DFT results

Q: What does DFT-PBEsol give for ordered Hf0.5Ti0.5C(010) (space group Pmmn) (film 9.1 angstroms in thickness) (remark: doubtful: it includes the strain energy of another functional's geometry)?
A: The specific surface energy is 1.98 J/m².

Q: What does DFT-PBE give for ordered Ga0.75Al0.25N(010) (space group Cm) (film 7.9 angstroms in thickness) (remark: doubtful: it includes the strain energy of another functional's geometry)?
A: The specific surface energy is 1.89 J/m².

Q: What does G₀W₀@r²SCAN give for chalcopyrite AgGaTe2 (start: r²SCAN)?
A: The G0W0-corrected r2SCAN minimum direct band gap is 1.41 eV and the minimum direct gap minus fundamental gap from G0W0 on top of r2SCAN is 0.00 eV.
Experiment gives it a band gap of 1.32 eV.

Task: estimate the VASP (PBE) result for Al12Ga24N36 doped with arsenic.
Answer: defect energy level relative to the valence band maximum 0.3077 eV, capture barrier for holes 0.00511 eV, temperature position of the DLTS peak 147 K and radiative capture coefficient for electrons 8.28 10⁻¹³ cm³/s

Task: estimate the DFT (LDA) result for Au3Cu3Sn2 (space group Amm2).
Answer: average DOS within approximately ±0.4 eV of the Fermi level 0.292 states/eV per atom

Task: estimate the a calculation of effective masses (r²SCAN on HSE06+D3's structure, without spin-orbit coupling) result for CaHI (space group P4/nmm).
Answer: hole effective mass in the lightest direction 0.30 m₀, effective hole mass m_h* along the direction of largest mass 1.79 m₀, energy separation to the next band at the valence band maximum 0.58 eV, minimum CB to CB+1 separation ΔE_min around the CBM 0.00 eV and closest approach in energy of the top valence band to the next lower band around the VBM 0.48 eV

Q: What does DFT-HSE06 give for Si2O3(SO4) (space group P4_12_12)?
A: The calculated minimum direct band gap is 7.44 eV, the crystal density is 2.21 g/cm³ and the decomposition energy (negative if stable) is -20 meV per atom.

Task: estimate the DFT-r2SCAN result for Rb2YInF6 (space group C2/c).
Answer: average volume per atom 20.8 A^3/atom

Q: What does DFT-r2SCAN give for LiGaH4 (space group C222_1)?
A: The modulus of rigidity (G) is 3.8 GPa and the Young's modulus (Y) is 9 GPa.

Q: What does DFT-PBE give for sulvanite Cu3VS4 (space group P-43m)?
A: The crystal density is 3.83 g/cm³, the decomposition energy (negative if stable) is -165 meV per atom and the energy of cohesion is 4.14 eV/atom.
Measurements on Cu3VS4 (P-43m) find a density of 4 g/cm³ (sulvanite, specific gravity, natural mineral).

Task: estimate the DFT-r2SCAN result for YIn6P7S28 (space group I-4).
Answer: net magnetization 0.00 μB/atom

Q: What does DFT-HSE06 give for CsNa2Pb2Cl7 (space group I4/mmm)?
A: The calculated energy band gap is 3.00 eV.

Q: What does vdW-DF-cx give for NbSe2Cl2 (space group P-1)?
A: The enthalpy of formation is -1.04 eV/atom.

Q: What does DFT-r2SCAN give for YNi4Be4 (space group I4/mmm)?
A: The enthalpy of formation is -0.36 eV/atom.

Task: estimate the DFT-r2SCAN result for HBO2 (space group P3_1).
Answer: crystal density 2.71 g/cm³ and energy of cohesion 5.44 eV/atom
When HBO2 (I, cubic, P-43n) is measured, the density is 2.486 g/cm³.

Task: estimate the DFT-r2SCAN result for Ca3Ga3TaSi2O14 (space group P321).
Answer: average volume per atom 12.3 A^3/atom
Measurements on it find a volume of 12.35 Å³/atom (diffraction).